DFT results

Q: What does PBEsol+DMFT give for hexagonal InNi3 (-0.8% [0001] uniaxial strain)?
A: The Sommerfeld coefficient is 28.312 mJ/(mol K²).
Experimentally, InNi3 (P63/mmc) has a Sommerfeld coefficient of 51.6 mJ/(mol K²) (with the phonons' share taken from Ni₃Sn, at a low temperature, from the heat capacity, on a sintered polycrystal).

Q: What does PBEsol+DMFT give for Nb2TaSi3Ge3 [C2, No. 5]?
A: The Sommerfeld coefficient is 9.774 mJ/(mol K²).

Q: What does PBEsol+DMFT give for NiS2 [Pnnm]?
A: The Sommerfeld coefficient is 11.022 mJ/(mol K²).

Task: estimate the PBEsol+DMFT result for Ti4CuZn [P4/mmm].
Answer: Sommerfeld coefficient 13.536 mJ/(mol K²)

Q: What does PBEsol+DMFT give for RhCdCl6 [R-3, No. 148]?
A: The Sommerfeld coefficient is 25.568 mJ/(mol K²).

Task: estimate the PBEsol+DMFT result for RuLaGeSi [P2_1/m, No. 11].
Answer: Sommerfeld coefficient 4.036 mJ/(mol K²)

Task: estimate the PBEsol+DMFT result for Ru3WSi2 [P4/mmm, No. 123].
Answer: Sommerfeld coefficient 5.352 mJ/(mol K²)

Q: What does PBEsol+DMFT give for VRh3 [Pm-3m] (-1.5% uniaxial strain along [111])?
A: The Sommerfeld coefficient is 6.388 mJ/(mol K²).

Q: What does PBEsol+DMFT give for GaTaTiC [P-3m1, No. 164]?
A: The Sommerfeld coefficient is 3.100 mJ/(mol K²).

Q: What does PBEsol+DMFT give for GaNi2Hf2 [P4/mbm, No. 127]?
A: The Sommerfeld coefficient is 8.210 mJ/(mol K²).

Task: estimate the PBEsol+DMFT result for Co6TaHfSc4 [I4/mmm, No. 139].
Answer: Sommerfeld coefficient 48.84 mJ/(mol K²)

Q: What does PBEsol+DMFT give for WTiS2Te2 [P-6m2, No. 187] (-1% [11-20] uniaxial strain)?
A: The Sommerfeld coefficient is 6.408 mJ/(mol K²).